DFT results

crystal; symmetry; case; method; remark; result; experimental value
Ta3Co4Al; #123; -; MS0; -; mean atomic volume 13 Å^3/atom; -
LuCrO2; #13; -; r2SCAN+U; -; "shortest Cr–O bond length 1.97 Å; shortest Lu–O bond length 2.22 Å"; -
Sr2CaMoO6; #59; (100)-oriented surface, outermost layer O, subsurface O, from the bulk band edges; r²SCAN; -; surface ionization energy 6.1 eV; -
Ni3Cu4Ge2; #189; -; r²SCAN; -; DOS at the Fermi level 0.36 per eV per atom; -
NbNiB; Cmcm; -; r²SCAN; -; "critical temperature for superconductivity with Coulomb parameter μ* = 0.10 0.11 K; critical temperature for superconductivity with Coulomb parameter μ* = 0.16 0.00 K"; -
BaPdTe; #187; -; PET-MAD-S 1.6 (machine-learned potential); -; lowest q = 0 optical phonon frequency ν_opt (minus sign if imaginary) 58.34 cm⁻¹; -
K3CdH5; I4/mcm; -; r²SCAN; -; "stiffness coefficient c11 28.0 GPa; stiffness coefficient c12 7.5 GPa; stiffness coefficient c13 12.0 GPa; stiffness coefficient c33 34.7 GPa; stiffness coefficient c44 15.4 GPa; stiffness coefficient c66 11.9 GPa"; -
RbKSc18Zr8O4; #25; -; r²SCAN; -; "G 43 GPa; Young's modulus of elasticity 107 GPa"; -
MnGaGe; #129; -; r²SCAN; metallic, and in good metals electrons carry most of the heat; "electronic thermal conductivity at 300 K from the Wiedemann–Franz law (PBEsol) 8.3 W m⁻¹ K⁻¹; ratio of bulk modulus to shear modulus 1.78; longitudinal sound velocity 4.45 km/s; sound velocity v_T (shear mode) 2.52 km/s; mean sound speed 2.80 km/s; characteristic Debye temperature Θ 330 K; κ_ph,min 0.83 W m⁻¹ K⁻¹"; -
Y6MnTe2; #189; -; r2SCAN+rVV10; -; "average Bader volume per Y atom 21.4 Å^3; average Bader volume per Mn atom 37.8 Å^3; average Bader volume per Te atom 40.5 Å^3"; -
O3-NiO2; -; free-standing 2D crystal, 2 layers; LDA; -; energy of cleavage 0.3 J m⁻²; -
AgScS2; #164; missing scandium atom; HSE06; further charges may be stable; "ε(+1/−3) − E_v 0.37 eV; E_c − ε(+1/−3) 1.56 eV"; -
Na2RhH2F8; C2/m; -; r²SCAN; -; "m_e* (DOS) 17 m_0; effective density of states for electrons at T = 300 K 1.8e+21 cm⁻³; energy distance to the next-lowest conduction band with the same spin orientation 2.34 eV; spin splitting between the conduction band edges 1.93 eV; effective mass of holes 15 m_0; m*_DOS,h 9.0 m_0"; -
kagome FeGe; -; -; PBE+D3; -; mean atomic volume 14 Å^3/atom; FeGe (P213): volume 12.89 Å³/atom (diffraction)
RbLiNp2S4; Cmcm; -; r2SCAN shifted to the HSE06 gap; -; "n_a(589 nm) 2.74; refractive index n_b at 589 nm 2.63; refractive index for 589 nm light polarised parallel to the c-axis 2.61"; -
BaGeTeO6; #149; germanium-on-tellurium antisite, in the growth that favours it most; r2SCAN with HSE06 band edges; -; "formation energy E_f of the defect with charge 0 for a Fermi level at the top of the valence band 3.88 eV; formation energy E_f of the defect with charge -1 for a Fermi level at the top of the valence band 5.67 eV; formation energy E_f of the defect with charge -2 for a Fermi level at the top of the valence band 8.09 eV"; -
TiVW2; Immm; (110) surface; r²SCAN; -; surface energy 3.0 J m⁻²; -
CaNiCrO(PO4)2; Pnma; -; r2SCAN+U; -; "average Bader volume per Ca atom 12.5 Å^3; average Bader volume per Ni atom 8.8 Å^3; average Bader volume per Cr atom 7.1 Å^3; average Bader volume per P atom 2.8 Å^3; average Bader volume per O atom 14.7 Å^3"; -
Y4SnAsSe2; #10; -; r2SCAN+rVV10; -; "reflectance at 450 nm 34 %; reflectance at 550 nm 32 %; reflectance at 633 nm 32 %; reflectance at 650 nm 33 %"; -
Ba3CaRu2O9; P-3m1; -; r²SCAN; -; "hole eff. mass (ab plane) 2.9 m_0; m_h* along c 4.3 m_0"; -
Y3Ni4Zn2; #12; -; r²SCAN; -; B_0 100 GPa; -
YbZn11; #141; -; r²SCAN; -; "Im ε_inter at ħω = 3 eV 17; Im ε_inter at ħω = 5 eV 3.7"; -
Ca2Bi2O5; #2; -; r2SCAN+rVV10; -; highest nuclear quadrupole resonance frequency of ²⁰⁹Bi 116.4 MHz; -
Cd2Hg2SSe3; #156; -; PET-OMAD-S (machine-learned potential); -; "C44 12.31 GPa; polycrystalline Poisson's ratio ν (Hill average) 0.377; speed of sound (longitudinal, polycrystalline) 3.246 km/s; transverse sound velocity v_t of the polycrystalline aggregate 1.445 km/s; elastic-constant Debye temperature T_D 160.6 K"; -